compound; symmetry; system; functional; remark; result; experiment
Cs2RbPaF8; I-4m2; -; r²SCAN; -; "formation energy relative to the convex hull 7 meV atom⁻¹; cohesive energy per atom 4.93 eV atom⁻¹; ρ_calc 4.76 g/cm^3; ΔH_f (incl. SOC) -3.645 eV atom⁻¹"; -
ordered Mg0.5Zn0.5S; Cm; -; r²SCAN; -; "maximum Pockels coefficient r_max 0.58 pm/V; largest EO figure of merit n³r 5.72 pm/V; maximum n³r/ε with ε along the applied field 0.75 pm/V"; -
ZrNi2Si2; I4/mmm; +2.4% equibiaxial strain in (001), other strain components zero; SevenNet-l3i5 (machine-learned potential); -; lowest zone-center optical phonon frequency (negative if imaginary) 108.5 cm-1; -
K4InNp3S8; R-3m; -; r²SCAN+rVV10; -; magnetic moment 0.75 μ_B/atom; -
AgInTe2; Pna21; -; r²SCAN+rVV10; -; "second-order elastic constant C44 11.4 GPa; second-order elastic constant C55 10.7 GPa; second-order elastic constant C66 12.9 GPa"; -
HfNbSi2N5; R3m; -; r²SCAN; -; volume per atom 11.0 A^3/atom; -
Li2PtH6; Fm-3m; -; r²SCAN; -; "number of 5d electrons per platinum atom in filled states 8.8; occupied Pt 5d band center relative to the valence band maximum -2.90 eV; number of 1s electrons per hydrogen atom in filled states 1.3; occupied H 1s band center relative to the valence band maximum -2.54 eV"; -
Ba2ScAuO6; Fm-3m; -; vdW-DF3-opt1; doubtful; m_h* (harmonic average over directions) 2.890 mₑ; -
BaLaCuSeS2; Cmcm; -; r²SCAN+rVV10 and r²SCAN; -; "frequency ω of the strongest infrared-active mode 197 cm-1; I_IR of the strongest band 610 km/mol; sum of IR intensities 1842 km/mol; highest longitudinal-optic (LO) polar mode frequency 283 cm-1"; -
NbC(100) on a KTaO3(110) substrate; -; -; r²SCAN+rVV10; this method failed a lab check: work of separation; work of separation 0.992 J/m2; -
Hf3Pd12In; P4/mmm; -; r²SCAN; -; total DOS at the Fermi energy calculated with SOC 0.13 per eV per atom; -
La2Au2Zn15; R-3m; -; r²SCAN; -; "number of 5d electrons per lanthanum atom in filled states 3.2; La 5d-band center vs. E_F (occupied states) -2.12 eV; number of 4f electrons per lanthanum atom in filled states 0.2; La 4f-band center vs. E_F (occupied states) -1.69 eV; number of 5d electrons per gold atom in filled states 9.7; Au 5d-band center vs. E_F (occupied states) -4.94 eV"; -
CsNdTe2; R-3m; -; HSE06; -; "a-axis electrical conductivity per relaxation time σ/τ of the undoped material at 900 K 0.00012 ×10¹⁸ per Ω m s; undoped conductivity σ along lattice vector c divided by scattering time τ at 900 K 4e-05 ×10¹⁸ per Ω m s"; -
AgPSe; Pnma; -; r²SCAN; -; "orbital-resolved DOS at E_F for Ag 4d (eV⁻¹ per Ag atom) 0.021; orbital-resolved DOS at E_F for P 3p (eV⁻¹ per P atom) 0.16; orbital-resolved DOS at E_F for Se 4p (eV⁻¹ per Se atom) 0.14"; -
Se(10-10)/AlSb(111)A, coincidence cell 2; -; -; r²SCAN+rVV10 with HSE06 band edges; -; "valence band offset E_v(Se) − E_v(AlSb) -0.257 eV; conduction band offset E_c(Se) − E_c(AlSb) -0.236 eV"; -
La4RhAg3; P4/mmm; -; r²SCAN; -; "optical reflectivity R at 450 nm 46 %; optical reflectivity R at 550 nm 53 %; optical reflectivity R at 633 nm 45 %; optical reflectivity R at 650 nm 45 %"; -
Ca2YZn4Si4; Immm; -; r²SCAN; -; "second-order elastic constant C11 129 GPa; second-order elastic constant C12 30.6 GPa; second-order elastic constant C13 37.0 GPa; second-order elastic constant C22 173 GPa; second-order elastic constant C23 47.7 GPa; second-order elastic constant C33 177 GPa"; -
VFeRuGa; F-43m; -; r²SCAN; -; "interband part of Im ε(ω) at a photon energy of 3 eV 26; interband part of Im ε(ω) at a photon energy of 5 eV 9.4"; -
AlB2-type LuB2; P6/mmm; -; HSE06; -; volume per atom 11.2 A^3/atom; volume 11.26 Å³/atom (diffraction)
Ce2Pt9Al16; Immm; -; r²SCAN; -; bulk modulus (K) 135 GPa; -
La5Ni6Ga11; Cmmm; -; r²SCAN; -; "bare plasma frequency ω_pl 2.27 eV; square root of the mean-square Fermi velocity 3.16 ×10⁵ m/s; product of electrical resistivity ρ and carrier mean free path λ 33.8 ×10⁻¹⁶ Ω m²; plasma frequency along the direction where it is lowest 1.33 eV; maximum plasma frequency 3.19 eV; resistivity scaling figure of merit ρλ for the best axis 19.8 ×10⁻¹⁶ Ω m²"; -
Ge2Sb2Se5; Cm; +1.5% axial strain along [100] at fixed cross-section; r²SCAN; doubtful: the cells may differ in a second way, such as a distortion that only some of them made, so their differences needn't come from the stated change; calculated direct band gap 0.207 eV; -
HfZrO4; Pc; La on Zr's site next to Mg on Hf's site, an ordered alloy; HSE06; -; "metastable (3-/2-) charge transition level above the VBM 1.39 eV; metastable (3-/2-) charge transition level below the CBM 4.19 eV"; -
Au(111) on a Cu3NbS4(110) substrate; -; -; r²SCAN+rVV10; -; shortest nearest-neighbor distance across the interface 2.52 Å; -